With GGA-PBEsol, we obtain for Zn3CdSSe2Te (#1) (-0.8% uniaxial strain parallel to [001]) (remark: doubtful) an average high-frequency dielectric constant of 7.730 and a long-wavelength index of refraction (isotropic average) of 2.780.

Calculations on Cd2Hg4S3Se3 (#8) with PET-MAD-S 1.6 (machine-learned potential) yield a min. optical phonon freq. at Γ (imag. as negative) of 18.17 cm⁻¹.

With GGA-PBEsol, we obtain for MgCd2HgSe4 (#156) a cell volume per atom of 27.8 Å^3/atom.

When PbMoO4 (I41/a) is measured, the shear modulus is 25.05 GPa (298 K, Hill average from single-crystal elastic constants, ultrasonic pulse) and the Young's modulus is 66 GPa. With r2SCAN meta-GGA, we obtain for wulfenite (PbMoO4) (I41/a) a shear modulus of elasticity of 26 GPa and an E of 70 GPa.

With r2SCAN+rVV10, we obtain for SrSn2Bi2 (P21/m) a density of electronic states at εF of 0.36 per eV per atom.

Calculations on Ag4Au5 (#139) with r2SCAN meta-GGA yield a density of electronic states at εF of 0.24 per eV per atom.

In the lab, SnO2 (P42/mnm) shows a volume of 11.91 Å³/atom (diffraction). Calculations on SnO2 (#166) with BEEF-vdW yield a cell volume per atom of 14.6 Å^3/atom.

With r2SCAN+rVV10, we obtain for BaSnBi (#63) a 5p orbital population per Ba atom (occupied states) of 6.0, a barium 5p band centre (filled states only, Fermi level at zero) of -13.76 eV, a 5s orbital population per Sn atom (occupied states) of 1.8, a tin 5s band centre (filled states only, Fermi level at zero) of -6.53 eV, a 5p orbital population per Sn atom (occupied states) of 2.7 and a tin 5p band centre (filled states only, Fermi level at zero) of -2.21 eV.

With r2SCAN meta-GGA, we obtain for C15 LaMg2 (Fd-3m) a compression modulus of 37 GPa.

With r2SCAN meta-GGA, we obtain for MoCoNi2 (#63) an average partial charge on molybdenum by Bader partitioning of 0.73 e, an average partial charge on cobalt by Bader partitioning of -0.13 e and an average partial charge on nickel by Bader partitioning of -0.30 e.

With HSE06 hybrid DFT, we obtain for PbSnTeO6 (#163) a calculated bandgap energy of 3.24 eV.

With HSE06 hybrid DFT, we obtain for Be2Nb (#191) a min. optical phonon freq. at Γ (imag. as negative) of 424.4 cm⁻¹.

Calculations on antisite S on the Sb sublattice in CdGaSbS (#160) with DD-RSH-CAM yield a donor level (+/0) above Ev of 1.00 eV and a donor level (+/0) below Ec of 0.01 eV.

Calculations on Pb5ZnGa6S15 (#40) with r2SCAN shifted to the HSE06 gap + SOC yield a refractive index na at 589 nm of 3.02, a refractive index along the b axis at 589 nm of 2.90 and a refractive index along the c axis at 589 nm of 2.91.

With HSE06+BSE, we obtain for Li3AsO4 (#218) ((001) in-plane biaxial strain of +3%, no out-of-plane cell relaxation) a lowest direct exciton binding energy of 1.069 eV, a 589 nm reflectivity of 7.809 % and a real part of the complex refractive index at 589 nm of 1.776.

Calculations on LaFeP2 (#129) with r2SCAN meta-GGA (remark: With all its spins parallel, the crystal lies 4.5 meV per spin above this order in r2SCAN, which is far less than in the model. So its spins don't follow the model, and none of these values can be relied on) yield a paramagnetic Curie temperature θp of -708 K.

In experiments on unstrained TiO2 (rutile, P42/mnm), the static permittivity is 85 (microwave substrate). Calculations on baddeleyite TiO2 (shear strain of +4.5% between the [100] and [010] directions) with r2SCAN+D3(BJ) yield an εs of 26.6.

With vdW-DF3-opt1, we obtain for Cs2HfClBr5 (#107) (remark: doubtful) a hole effective mass mh* harmonically averaged over directions of 1.324 m0.

Calculations on Ti7Ni6 (#166) with r2SCAN meta-GGA yield a shear modulus of elasticity of 79.1 GPa, an E of 204 GPa, a transverse contraction ratio of 0.29, a density of 6.50 g/cc, a bulk modulus (K) of 164 GPa and a universal anisotropy of 0.32.

Calculations on Li3Ce3PaSe8 (R-3m) with r2SCAN+rVV10 yield an energy above the ground-state hull of 47 meV/atom, an atomisation energy per atom of 4.93 eV atom⁻¹, a density of 5.43 g/cc and a ΔHf (incl. SOC) of -1.833 eV atom⁻¹.

Calculations on a ScAlN2(110) (Pmc2_1) [wurtzite (10-10)]/AlP(110) (F-43m) junction with r2SCAN+rVV10 with HSE06 band edges yield a hole barrier from ScAlN2 into AlP of -1.20 eV and an electron barrier from AlP into ScAlN2 of 0.75 eV.

With r2SCAN+rVV10, we obtain for SrGaBi (#62) a perceptual lightness L* of 75, a CIELAB a* of 0.00, a b* value of -2 and a chroma C* of 2.

With PBEsol + SOC, we obtain for L12 TiIr3 (#221) an electron–phonon mass-enhancement parameter λ of 0.38, a share of the total EPC constant due to the three lowest-frequency phonon branches of 25 %, a superconducting critical temperature Tc of 0.20 K, a superconducting Tc from anisotropic theory of 0.25 K, a McMillan Tc of 0.23 K and an Allen–Dynes Tc of 0.23 K.

Calculations on K2Na2ThS4 (C2/m) with GGA-PBEsol yield a ΔHf of -1.48 eV atom⁻¹.

Calculations on ZnFe7Si4O16 (#14) with r2SCAN+U yield a density of 4.44 g/cc and an E_compound − E_competing phases of 7 meV/atom.

Calculations on holes in Y2Si(PO4)2(P2O7) (P21212) with r2SCAN + SOC yield a Seebeck coefficient at 900 K and a carrier concentration of 1e+18 cm⁻³ of 792 uV/K, a Seebeck coefficient at 900 K and a carrier concentration of 1e+19 cm⁻³ of 594 uV/K, a Seebeck coefficient at 900 K and a carrier concentration of 1e+20 cm⁻³ of 396 uV/K and a Seebeck coefficient at 900 K and a carrier concentration of 1e+21 cm⁻³ of 201 uV/K.

Calculations on Gd3NbO7 (#63) with r2SCAN meta-GGA yield a magnetic moment per atom of 0.64 μB/atom.

With r2SCAN with HSE06 band edges, we obtain for Ni on Mg's site in Ba2MgGe2O7 (P-421m) an emission FWHM at 300 K for electron capture in charge state +1 of 0.73 eV.

With r2SCAN meta-GGA, we obtain for Co7ZnB4 (#38) a density of 8.22 g/cc, an E_compound − E_competing phases of 74 meV/atom, an atomisation energy per atom of 5.07 eV atom⁻¹ and a density of states at the Fermi energy of 0.50 per eV per atom.

With HSE06 hybrid DFT, we obtain for Sr3Bi2O8 (#166) a ΔHf of -1.74 eV atom⁻¹.

Calculations on GaCrO3 (#15) (T = 300 K) with r2SCAN+U yield a lattice thermal conductivity κL of 29 W/(m·K), an isotopically pure lattice thermal conductivity of 30 W/(m·K), a lattice thermal conductivity κL for 100 nm grains of 12 W/(m·K), a lattice thermal diffusivity αL of 10 mm²/s, a volumetric heat capacity at constant volume of 2.81 MJ/(m³ K) and an anharmonic phonon linewidth as a percentage of phonon frequency (weighted by heat capacity) of 0.56.

With r2SCAN meta-GGA, we obtain for ordered PbGe0.5Si0.5 (#24) a DOS within ~0.4 eV of EF of 0.177 states/eV per atom.